Calculated properties

[r2SCAN] LiInAs in P-3m1: electric field gradient V_zz at Li = -0.042 ×10²¹ V/m², EFG asymmetry (Li) = 0.00, Li quadrupolar coupling constant C_Q (absolute value) = 0.041 MHz, highest ν_NQR(Li) = 0.020 MHz, electric field gradient V_zz at In = -11.1 ×10²¹ V/m², EFG asymmetry (In) = 0.00
[r2SCAN] Sr3Cu2Al9 in Immm: imaginary part of the interband dielectric function at 3 eV = 15, imaginary part of the interband dielectric function at 5 eV = 4.4
[r2SCAN] ordered Rb0.5Cs0.5PbAs in C2/m: DOS within ~0.2 eV of E_F = 0.042 states/eV per atom
[r2SCAN with HSE06 band edges] Sr2Sc2(B2O5)(BO3)2 in P-1, vacancy on the strontium sublattice (remark: further charges may be stable): full width at half maximum of the emission band at 300 K for electron capture at charge -1 = 0.88 eV
[r2SCAN] CaNi12B6 in R-3m: imaginary part of the interband dielectric function at 3 eV = 9.4, imaginary part of the interband dielectric function at 5 eV = 7.3
[r2SCAN+rVV10] Cu3SbTe4 in C2/m: median-to-maximum ratio of the plasma frequencies along the three principal axes = 0.80, flat-surface solar absorptance = 36 %, light transmittance τ_v of a layer of thickness 10 nm under daylight illumination = 20 %, LSPR quality factor −ε′/ε″ (λ = 633 nm) = 0.38, spectral reflectance at 633 nm = 64 %, reflectance difference between polarizations at 633 nm = 13 points
[r2SCAN] FeRu5 in Amm2: magnetic moment per atom = 0.00 Bohr magnetons per atom
[HSE06] ScPS4 in P-1, P 2p3/2 core electrons: binding energy with respect to the top of the valence band = 130.64 eV
[r2SCAN] C15 CaAl2 in Fd-3m: electron-phonon resistivity at 300 K = 10.1 μΩ-cm
[r2SCAN] Hf5Pb2B8 in C2/m: formation energy from the elements = -0.83 eV/atom
[r2SCAN + spin-orbit coupling] CaAs in P-62m (remark: The undoped crystal's own electrons and holes change the coefficient by 10 μV/K or more up to 10¹⁹ per cm³ at 300 K, up to 10²⁰ at 600 K and up to 10²⁰ at 900 K, and the second set's often at heavier doping and lower temperature too. Those values, of which some even have their sign reversed, hang on the gap, and on giving electrons and holes the same relaxation time. r2SCAN can close a real gap. HSE06 gives these bands a gap of 0.27 eV): undoped thermopower at 300 K with ∇T along a = 137 uV/K, undoped thermopower at 600 K with ∇T along a = 165 uV/K, undoped thermopower at 900 K with ∇T along a = 188 uV/K, intrinsic S_cc(300 K) = -203 uV/K, intrinsic S_cc(600 K) = -212 uV/K, intrinsic S_cc(900 K) = -210 uV/K
[r2SCAN] W15FeB16 in C2: density ρ = 15.11 g cm⁻³, formation energy with respect to competing phases = 25 meV per atom, crystal binding energy relative to isolated atoms = 7.33 eV/atom, density of states at the Fermi energy = 0.35 per eV per atom
[r2SCAN] Rb2BaCu2H6 in C2/m: distance to the convex hull = 92 meV per atom, crystal binding energy relative to isolated atoms = 2.53 eV/atom, density ρ = 3.54 g cm⁻³
[r2SCAN+rVV10] Ru3Se5F2 in Cm: formation energy from the elements = -0.84 eV/atom
[r2SCAN+DMFT at 600 K with a fixed double counting] MnFe2Sn3 in Cmmm, double counting: fixed, kelvin: 600: relative DMFT spectral weight of the magnetic ions at the poorer gap edge (taken as 0 for no gap or a gap set by a wide band) = 0.00 %
[rSCAN] fluorite-type LuH2 in Fm-3m, [001], [110] shear strain component = +4.5%: calculated band gap = 0.00 eV [experimental value: unstrained LuH2 (cubic fluorite, Fm-3m): band gap = 0 eV (metallic, no gap)]
[r2SCAN+U+rVV10] KIn2TiCl6 in P-1: hole effective mass at 10° from the a axis = 1.1 m0, hole mass 12° off [1−1−1] = 3.9 m0, hole mass 13° off [01−1] = 7.4 m0
[r2SCAN] SrP2 in P21/c, self-trapped electron (remark: no self-trapped carrier was found): E_trap = 0.00 eV
[r2SCAN+rVV10] cubic Al(110) grown on cubic InP(110): shortest film–substrate distance = 2.35 Å, dipole-induced potential shift at the interface = -0.44 eV
[r2SCAN] HoCo3Cu2 in P6/mmm: real permittivity ε′ at 633 nm = -1.5, imaginary part of the dielectric function at 633 nm = 25
[r2SCAN+rVV10] GaTaO4 in P2_12_12 (remark: doubtful: it includes the strain energy of another functional's geometry): energy relative to the P2/c ordering = 51.54 meV per atom
[PET-OMAD-S (machine-learned potential)] Ga4AlBN6 in R3: Hill-averaged shear modulus G_H = 122.1 GPa, Young's modulus (Voigt–Reuss–Hill average) = 305.8 GPa, single-crystal elastic constant C11 = 382.4 GPa, single-crystal elastic constant C12 = 140.4 GPa, single-crystal elastic constant C13 = 100.9 GPa, single-crystal elastic constant C33 = 401.3 GPa
[HSE06] Fr2AgMoCl6 in Fm-3m: calculated minimum direct band gap = 2.81 eV
[r2SCAN] TiIr2Al in I4/mmm: electron-phonon resistivity at 300 K = 31.1 μΩ-cm